* orthorhombic WO2: r2SCAN+U (remark: One compound that might be among its lowest competing phases, W8O21 (from the Materials Project, space group Pbam, with 116 atoms in its primitive cell), went uncalculated, so the energy above the hull may be too low) distance to the convex hull 70 meV atom⁻¹
* Ca2AtCl3 (C2/m, monoclinic): r2SCAN+rVV10 distance to the convex hull 45 meV atom⁻¹, calculated density 3.38 g/cm³, E_form (SOC) -2.418 eV/atom
* C22H34N2Ni2O20 (P-1, triclinic): r2SCAN+rVV10 distance to the convex hull 106 meV atom⁻¹, cohesive energy (E_coh) 4.75 eV/atom, calculated density 1.85 g/cm³
* CuGa2Se3Cl (Cm, monoclinic): r2SCAN+rVV10 distance to the convex hull 31 meV atom⁻¹, cohesive energy (E_coh) 3.54 eV/atom, calculated density 4.79 g/cm³